With r²SCAN shifted to the HSE06 gap, we obtain for Na2Zn(CO3)2 [R-3] a refractive index at 589 nm (E ⊥ c) of 1.70 and an index of refraction along c at a wavelength of 589 nm of 1.51.
With r²SCAN+rVV10, we obtain for Y(0001) on Ti-ended Ti2AlN(0001) (211 MAX structure) (remark: this method failed its lab check) a work of separation of 3.29 J m-2, a min(W_sep, 2γ_metal) of 2.42 J m-2 and a contact angle of 0 deg.
Calculations on a-C:H (95 at.% C and 5 at.% H, 3.084 g/cc) with r²SCAN+rVV10 (remark: a learned potential made the glass; the glass is under strong stress; this method failed its lab check; its conductivities tend to be low) yield an Allen-Feldman thermal conductivity at 300 K of 2.32 W/(m·K) and a coefficient of thermal diffusivity at 300 K of 1.17 mm²/s.
Calculations on NiH3IO6·6H2O [Pc] with r²SCAN+rVV10 shifted to the HSE06 gap yield a static refractive index n(0) of 1.61, an electronic contribution to the dielectric constant of 2.58, a real part of the complex refractive index at 589 nm of 1.62, a static electronic birefringence of 0.038, an optical birefringence at 589 nm of 0.039 and an Abbe number of 65.
Calculations on Rb2NaNbOF5 [I4mm] with r²SCAN shifted to the HSE06 gap yield a static refractive index n(0) of 1.54, an electronic contribution to the dielectric constant of 2.36, a real part of the complex refractive index at 589 nm of 1.55, a static electronic birefringence of 0.106, an optical birefringence at 589 nm of 0.113 and an Abbe number of 65.
Calculations on K3ZnF6 [P2_1/c] with r2SCAN meta-GGA yield a heat of formation of -2.62 eV/atom.
Calculations on Ti6CN5 [P-3m1] with GAM yield a density of electronic states g(E) within roughly 0.4 eV on either side of the Fermi level of 0.396 states/eV per atom.
With r2SCAN meta-GGA, we obtain for LaZrNi10 [Pmmm] a heat of formation of -0.25 eV/atom.
Calculations on SrSn2F11 [Cmmm] with r2SCAN meta-GGA yield a principal EFG component Vzz at the Sr site of -1.02 ×10²¹ V/m², a Sr quadrupolar asymmetry parameter ηQ of 0.47, a magnitude of e²qQ/h at the Sr site of 7.53 MHz, a highest-frequency Sr NQR line of 1.23 MHz, a principal EFG component Vzz at the Sn site of 19.4 ×10²¹ V/m² and a Sn quadrupolar asymmetry parameter ηQ of 0.09.
Calculations on Ru3Ni [Imm2] with vdW-DF3-opt1 yield a density of electronic states g(E) within roughly 0.2 eV on either side of the Fermi level of 1.081 states/eV per atom and an avg. Fermi velocity vF of 3.391 10⁵ m/s.
With r2SCAN meta-GGA, we obtain for B3N2P [I-4m2] (under biaxial strain of -1.5% in the (110) plane) a lowest zone-center optical phonon frequency (negative if imaginary) of 368.7 1/cm.
Calculations on V2Mn3Si [Cmmm] with r2SCAN meta-GGA yield a principal EFG component Vzz at the V site of -0.91 ×10²¹ V/m², a V quadrupolar asymmetry parameter ηQ of 0.62, a magnitude of e²qQ/h at the V site of 1.14 MHz, a highest-frequency V NQR line of 0.234 MHz, a principal EFG component Vzz at the Si site of 2.34 ×10²¹ V/m² and a Si quadrupolar asymmetry parameter ηQ of 0.16.
With r2SCAN meta-GGA, we obtain for YRh2Sn [P63/mmc] a total DOS at the Fermi energy calculated with SOC of 0.63 per eV per atom.
Calculations on K5O2I [Cmcm] with r²SCAN+rVV10 yield a principal EFG component Vzz at the O site of -1.63 ×10²¹ V/m², an O quadrupolar asymmetry parameter ηQ of 0.89, a magnitude of e²qQ/h at the O site of 1.01 MHz, a highest-frequency O NQR line of 0.271 MHz, a principal EFG component Vzz at the I site of 1.87 ×10²¹ V/m² and an I quadrupolar asymmetry parameter ηQ of 0.30.
Calculations on Mn4(PO4)3 [Cc] with r²SCAN+U yield a mh at 4° to [001] of 2.0 m0 and a hole effective mass at 4° from the normal to the bc plane of 30 m0.
With r2SCAN meta-GGA, we obtain for CaHfZn [P4/nmm] a SOC-corrected cohesive energy of 3.31 eV/atom.
With r²SCAN+rVV10, we obtain for C2H13B11KNO [C2/m] an elastic constant C44 of 3.3 GPa, an elastic constant C55 of 8.5 GPa, an elastic constant C66 of 9.7 GPa, an elastic constant C15 of -1.0 GPa, an elastic constant C25 of -2.5 GPa and an elastic constant C35 of -6.7 GPa.
Calculations on UAu2 [Cmcm] with WC yield a density of electronic states g(E) within roughly 0.2 eV on either side of the Fermi level of 2.663 states/eV per atom, a spin polarisation in the vicinity of the Fermi level of 72.91 % and a max. atomic spin moment ms of 2.174 Bohr magnetons. When UAu2 (P6/mmm) is measured, the ordered moment is 1 μB (for U, 2 K, magnetometry and neutron diffraction).
With r²SCAN+rVV10, we obtain for α-Th(111) deposited on rhombohedral RbPrSe2(10-14) (remark: this method failed a lab check: work of separation) a work of separation of 0.833 J m-2.
Calculations on Sr4CaAl9 [R-3m] with r2SCAN meta-GGA yield a calculated electronic band gap of 0.00 eV.
With r²SCAN with spin–orbit coupling, we obtain for CB electrons in antiperovskite Nd3InC (remark: The undoped crystal's own electrons and holes change the coefficient by 10 μV/K or more up to 10²¹ per cm³ at 300 K, up to 10²¹ at 600 K and up to 10²¹ at 900 K, and the second set's often at heavier doping and lower temperature too. Those values, of which some even have their sign reversed, hang on the overlap, and on giving electrons and holes the same relaxation time. r2SCAN can close a real gap. In the DFT code and without spin-orbit coupling, HSE06 gives these bands no gap) an absolute Seebeck coefficient S(T = 900 K) at doping level N = 1e+18 cm⁻³ of 27 μV K⁻¹, an absolute Seebeck coefficient S(T = 900 K) at doping level N = 1e+19 cm⁻³ of 27 μV K⁻¹, an absolute Seebeck coefficient S(T = 900 K) at doping level N = 1e+20 cm⁻³ of 22 μV K⁻¹ and an absolute Seebeck coefficient S(T = 900 K) at doping level N = 1e+21 cm⁻³ of -25 μV K⁻¹.
Calculations on Mg2Co3Ni [R-3m] with r²SCAN with spin–orbit coupling yield a m_orb(Co) for M ∥ c of 0.084 Bohr magnetons, a m_orb(Ni) for M ∥ c of 0.043 Bohr magnetons, a local orbital moment on Co for spin quantisation along the a axis of 0.071 Bohr magnetons and a local orbital moment on Ni for spin quantisation along the a axis of 0.045 Bohr magnetons.
Calculations on Ca6Zn2N [P2_1/c] with r2SCAN meta-GGA yield a ħω_p of 2.63 eV, a root-mean-square Fermi velocity of 3.43 ×10⁵ m/s, a product of resistivity and mean free path of 26.4 ×10⁻¹⁶ Ω m², a lowest free-carrier plasma energy of 2.55 eV, a largest intraband plasma frequency of 2.76 eV and a ρλ along the most favorable axis of 24.6 ×10⁻¹⁶ Ω m².
Calculations on Fm-3m Co(100) on P42/mnm SnO2(100) with r²SCAN+rVV10 (remark: this method failed a lab check: work of separation) yield a work of separation of 2.05 J m-2.
Calculations on N on Se's site in ThOSe [P4/nmm] with r²SCAN with HSE06 band edges yield a no-phonon line energy for electron trapping by the defect in charge state 0 of 1.19 eV, an E_rel (e⁻ capture at q = 0) of 0.71 eV, an average phonon energy for electron capture in charge state 0 of 35 meV, a lower-bound estimate of the Huang–Rhys parameter S for electron trapping in charge state 0 of 20.2, a classical ΔEb for nonradiative electron capture at charge 0 of 0.08 eV and an emission peak energy for radiative electron capture in charge state 0 of 0.48 eV.
With AM05, we obtain for ordered Ta0.5Nb0.5 [Cmme] a mean atomic volume of 17.5 Å³ per atom.
With r2SCAN meta-GGA, we obtain for CaRu2Al9 [P6/mmm] a magnitude of e²qQ/h at the Ru site of 79.9 MHz and a highest-frequency Ru NQR line of 24.0 MHz.
With r2SCAN meta-GGA, we obtain for delafossite CuAlO2 [R-3m] a total magnetic moment per atom of 0.00 μ_B/atom.
Calculations on LaFeAl5 [P4/mmm] with r2SCAN meta-GGA yield a mean atomic volume of 19.0 Å³ per atom.
With r2SCAN meta-GGA, we obtain for ScMg2Sb [P4/mmm] a heat of formation of -0.42 eV/atom.
With HSE06+BSE, we obtain for ZnTiO3 (zinc metatitanate) [P-1] (under biaxial strain of +1% in the (001) plane) a binding energy of the lowest Q = 0 exciton of 1.231 eV, an E_opt (first bright exciton) of 4.139 eV and a BSE refractive index at 589 nm of 2.057.
With r2SCAN meta-GGA, we obtain for Ti4Mn3Ir [Pmmm] a total DOS at the Fermi energy calculated with SOC of 0.59 per eV per atom and a SOC-corrected cohesive energy of 4.73 eV/atom.